Simulation summary

Compound	Symmetry	Theory	Remark	Result	experimental value
KAg3Au2 intermetallic	P6/mmm	r2SCAN, harmonic, at constant volume	-	CV(298 K) from r2SCAN harmonic phonons 146.4 J/(mol K)	-
Be2 N3 P1	Cmc21	r2SCAN	-	constant-volume heat capacity at 50 K 0.6 J/(mol K); constant-volume heat capacity at 100 K 8.4 J/(mol K); constant-volume heat capacity at 200 K 40.8 J/(mol K); constant-volume heat capacity at 298 K 72.6 J/(mol K); constant-volume heat capacity at 600 K 120.6 J/(mol K); constant-volume heat capacity at 1000 K 138.0 J/(mol K)	-
Sc6Mg5Ga intermetallic	Cmmm	r2SCAN	-	E_above_hull 16 meV/atom; E_coh 3.11 eV atom⁻¹; Fermi-level density of states 0.92 per eV per atom; γ_band 26.2 mJ/(mol K²); crystal density 2.86 g/cm3	-
orthorhombic sodium tetrafluoroborate (NaBF4)	-	r2SCAN	-	phonon entropy Sph(50 K) 16.2 J/(mol K); phonon entropy Sph(100 K) 48.0 J/(mol K); phonon entropy Sph(200 K) 99.6 J/(mol K); phonon entropy Sph(298 K) 138.6 J/(mol K); phonon entropy Sph(600 K) 223.2 J/(mol K); phonon entropy Sph(1000 K) 293.4 J/(mol K)	standard entropy 145.3 J/(mol K) (298.15 K, evaluated compilation)
potassium cadmium platinum oxide (K3Cd2PtO6)	C2/m	r2SCAN	-	E_above_hull 0.0 meV/atom; E_coh 3.53 eV atom⁻¹; Fermi-level density of states 0.39 per eV per atom; γ_band 11.2 mJ/(mol K²); crystal density 6.08 g/cm3; heat of formation with spin-orbit effects included -1.260 eV atom⁻¹	-
Sc2Co3RhSn2 intermetallic	Fmmm	PBEsol+DMFT	doubtful: the result may owe much to the strain of another method's geometry	Sommerfeld coefficient 40.760 mJ/(mol K²)	-
amorphous Si48C24B17N11 (ρ = 2.721 g/cm³)	-	r2SCAN+rVV10	a learned potential made the glass	S_vib(300 K) 1.46 k_B per atom; zero-point vibrational energy (ZPVE) 97.7 meV/atom	-
Mg3W5Ag2 intermetallic	P4/nmm	PET-MAD, harmonic, at constant volume, on a structure that the potential relaxed and DFT didn't	-	lattice specific heat Cv at 298 K (harmonic phonons, ML potential) 236 J/(mol K)	-